DFT results

r2SCAN predicts that tetragonal Zn4Pt3PdLa2 (#115) has a shear modulus μ of 22.5 GPa, an E of 63.5 GPa, a transverse contraction ratio of 0.41, a D_calc of 10.6 g/cm3, a bulk modulus under hydrostatic loading of 114 GPa and a universal anisotropy index A^U of 0.33.
LAK gives rhombohedral Ag3Rb2CsAs2 (#166) ((0001) in-plane biaxial strain of -4.5%, no out-of-plane cell relaxation) a hole effective mass mh* harmonically averaged over directions of 0.575 m_0.
HSE06 predicts that AgSc2S4 (Fd-3m) has a computed band gap of 0.00 eV.
r2SCAN gives Fe-B-Nb-Ag amorphous alloy (22 at.% B, 2 at.% Nb and 0.2 at.% Ag, balance Fe) (remark: a learned potential made the glass) a harmonic specific heat at 500 K of 0.502 J g⁻¹ K⁻¹ and a harmonic specific heat at 600 K of 0.511 J g⁻¹ K⁻¹.
BEEF-vdW, with its ensemble's spread gives monoclinic niobium pentafluoride (#12) a heat of formation of -3.20 eV/atom. Measurements on it find a formation enthalpy of -1813.8 kJ/mol (298 K).
vdW-DF2 gives monoclinic AgNCS (#11) a mean atomic volume of 21.3 A^3/atom. Measurements on AgNCS (C2/c) find a volume of 17.71 Å³/atom (diffraction).
r²SCAN+U+rVV10 predicts that monoclinic SnMn5Cl12 (#12) has a magnitude of ms(Mn) with SOC of 4.51 μB and a net spin magnetisation including spin-orbit coupling of 5.00 μB per formula unit.
LDA gives SrAg2GeS4 (I222) (remark: doubtful: the gap is so narrow that the bands may be inverted) an electron band mass of 0.46 m_0.
PBEsol gives tetragonal In2AgMnTe4 (#121) a heat of formation of -0.12 eV/atom.
r2SCAN gives tetragonal InAgNaF6 (#102) a mean atomic volume of 14.3 A^3/atom.
DD-r²SCANH with spin-orbit coupling gives tetragonal SnGaCuSe4 (#82) a computed band gap of 1.35 eV. Experimentally, SnGaCuSe4 (tetragonal) has a band gap of 1.42 eV.
r²SCAN shifted to the HSE06 gap gives ScAl3C3 (P63/mmc) a computed absorption edge offset above Eg of 1.57 eV, a threshold energy for direct absorption of 10 per micrometer of 2.59 eV, a direct optical absorption coefficient α at λ = 589 nm of 0.00 per μm and a photovoltaic efficiency limit of a 0.5 μm film from direct optical transitions of 3.3 %.
r²SCAN and r²SCAN+rVV10 predicts that monoclinic GaLaSe2 (#6) (remark: signs depend on the cell's orientation) has an ionic contribution to the electro-optic coefficient r11 of 5.07 pm/V, an ionic contribution to the electro-optic coefficient r33 of 3.98 pm/V, an ionic contribution to the electro-optic coefficient r62 of 4.27 pm/V, an ionic contribution to the electro-optic coefficient r21 of 1.88 pm/V, an ionic contribution to the electro-optic coefficient r13 of -0.89 pm/V and an ionic contribution to the electro-optic coefficient r23 of -0.38 pm/V.
r²SCAN+rVV10 with HSE06 band edges gives Ia-3 Sc2O3(100) on Immm Rb2PtS2(001) a ΔEv (Sc2O3 relative to Rb2PtS2) of -1.16 eV and a ΔEc (Sc2O3 relative to Rb2PtS2) of 2.11 eV.
r2SCAN predicts that rhombohedral NbBiBa2O6 (#148) (under biaxial strain of +2% in the (0001) plane) has a mean atomic volume of 16.1 A^3/atom.
HSE06 predicts that trigonal InNiNaCl6 (#163) has a computed band gap of 4.66 eV.
r²SCAN and r²SCAN+rVV10 gives tetragonal ZnCdTe2 (#122) an optical dielectric constant of 7.71, an ionic part of the relative permittivity of 2.80, a refraction index of 2.78, a double refraction of 0.020, a below-bandgap Fresnel reflectance of 0.221 and an electronic polarizability αe of 20.6 Å³ per formula unit.
HSE06+D3 predicts that HfS3 (P21/m) (-1.5% uniaxial strain along [100]) has a maximum distance from S to its first-shell neighbors of 2.667 Å and a strain averaged over the two transverse directions of 0.194 %.
r2SCAN gives HfTi2C4 (Immm) a D(E) averaged from about 0.2 eV below to about 0.2 eV above EF of 0.288 states/eV per atom, a Hill-averaged shear modulus GH of 110.5 GPa, an E_VRH of 290.1 GPa, a Poisson's ratio (Hill) of 0.312, a longitudinal wave speed cL in a polycrystal of 7.087 km/s and a transverse sound velocity vt of the polycrystalline aggregate of 3.701 km/s.
r2SCAN gives paracelsian (barium aluminosilicate) (calculated at 300 K) a phononic part of the thermal conductivity of 3.5 W/m·K, a κL (isotopically pure) of 3.5 W/m·K, a lattice thermal conductivity κL for 100 nm grains of 2.5 W/m·K, a thermal diffusivity of the lattice of 1.9 mm²/s, a volumetric heat capacity at constant volume of 1.86 MJ/(m³ K) and an anharmonic linewidth/frequency (heat-capacity-weighted, %) of 1.4. In experiments on BaAl2Si2O8 (celsian, C2/c), the thermal conductivity is 1.42 W/(m K) (bulk average, natural mineral, from water-saturated powder, needle probe).
r²SCAN with HSE06's shift predicts that a-Te-Ge-Ag (16 at.% Ge and 13 at.% Ag, balance Te) (remark: a learned potential made the glass; this method failed a lab check: Tauc gap, between like materials) has a computed Tauc gap of 0.400 eV.
r2SCAN gives Ag2HgSiS4 (Pmn21) an average frequency weighted by the Ag partial VDOS of 68 1/cm, an average frequency weighted by the Hg partial VDOS of 52 1/cm, an average frequency weighted by the Si partial VDOS of 377 1/cm and an average frequency weighted by the S partial VDOS of 255 1/cm.
r²SCAN with spin–orbit coupling gives tetragonal BeLiAs (#129) an intrinsic a-axis thermopower at 900 K of -28 μV K⁻¹ and an intrinsic c-axis thermopower at 900 K of 377 μV K⁻¹.
HSE06 gives the (11-20) hexagonal AuSrAs surface (#194) (film 4.5 angstroms in thickness) a computed smallest direct gap of 1.405 eV.